Simulation summary

We ran SCAN on LaHBr2 (R3m) (on the lattice of LaHCl2) and found that its theoretical direct band gap is 4.132 eV.
When the (001) surface of PbTe2 (Pnnm) (9.5 Å film) is calculated with HSE, the theoretical direct band gap is 1.181 eV.
We ran r²SCAN on Sc3GaAl2N6 (Cm) (+1.6% uniaxial strain along [001]) and found that its theoretical direct band gap is 3.209 eV.
When RbIrSe2 (R-3m) is calculated with BLYP, the theoretical direct band gap is 1.026 eV.
We ran HSE on Y₂AlN₃ (Immm) (+0.8% isotropic strain within the (010) plane) and found that its theoretical direct band gap is 2.277 eV.
When a sheet of MoTe2 (P-6m2) (1 layer) is calculated with HISS+SOC, the theoretical direct band gap is 1.234 eV and the direction-averaged hole mass m_h (harmonic mean) is 0.419 mₑ. Measurements on MoTe2 (P63/mmc) find a smallest direct gap of 1.06 eV (roughly, as the A exciton's energy, at an unstated temperature, by spectroscopic ellipsometry, on exfoliated multilayer flakes).
When HfZr₂SnC₄ (P3m1) is calculated with Hartree-Fock, the theoretical direct band gap is 7.499 eV.
We ran GGA-PBEsol on SrCa₃Te₂S₂ (Cmmm) (-1.5% isotropic strain within the (001) plane) and found that its theoretical direct band gap is 1.534 eV.
When Cs₅AuO₂Se (P4/mmm) (lattice parameters set to Cs₅AuO₂Te values) is calculated with B1WC, the theoretical direct band gap is 2.386 eV and the median optical excitation energy is 7.530 eV.
We ran r²SCAN on rocksalt cadmium sulfide (uniaxial [111] strain of +0.5%) and found that its theoretical direct band gap is 2.296 eV. Measurements on unstrained CdS (greenockite, P63mc) find a band gap of 2.4 eV.
We ran GW (G0W0@HSE06) on C₂F₆O (P2₁/m) and found that its theoretical direct band gap is 10.43 eV.
We ran HSE on Bi₂TeO₆ (Cmce) (-1% isotropic strain within the (100) plane) and found that its theoretical direct band gap is 2.853 eV.
We ran LC-ωPBE on MgHg₅Se₄Te₂ (P3m1) and found that its theoretical direct band gap is 4.164 eV.
We ran DD-RSH-CAM on lanthanum hafnate pyrochlore and found that its theoretical direct band gap is 7.311 eV.
We ran r²SCAN on GeSi2N4 (Fd-3m) (at 7.5 GPa) and found that its theoretical direct band gap is 3.969 eV.
When MgO (P42/mnm) (-1.5% uniaxial strain along [110], other dimensions held) is calculated with DD-r²SCANH, the theoretical direct band gap is 7.098 eV. As measured, unstrained MgO (magnesia, Fm-3m) has a band gap of 7.8 eV.
When BaTiNb₂O₈ (P3̄m1) (uniaxial [112̄0] strain of +3%) is calculated with r²SCAN, the theoretical direct band gap is 3.346 eV.
When Sr₂ZrO₄ (Pbam) is calculated with GGA-PBEsol, the theoretical direct band gap is 3.540 eV.
We ran HSE on Ca4OS3 (Pmn21) and found that its theoretical direct band gap is 3.915 eV.
We ran HSE06+D3 on AlIn₂Se₃ (P1) (uniaxial [010] strain of +1.2%) and found that its theoretical direct band gap is 1.725 eV, its energy relative to the unstrained structure is 0.844 meV/atom and its longitudinal stress in uniaxial tension (+) or compression (−) is 0.791 GPa.
When C₁₄H₁₂N₂O₄ (P1̄) is calculated with HSE06+D3(BJ), the theoretical direct band gap is 4.046 eV.
When CuGa₃P₂S₂ (P4̄m2) is calculated with r²SCAN, the theoretical direct band gap is 1.066 eV.
When hexagonal zinc telluride (P6₃mc) (uniaxial [0001] strain of +3%) is calculated with HSE, the theoretical direct band gap is 2.040 eV. Experimentally, ZnTe (P63mc) has a band gap of 2.3 eV (nanostructure, micro-photoluminescence of single nanowires at room temperature).
We ran HISS+SOC on LaCO3F (P-62m) (+3.6% shear strain between [0001] and [11-20]) and found that its theoretical direct band gap is 8.135 eV.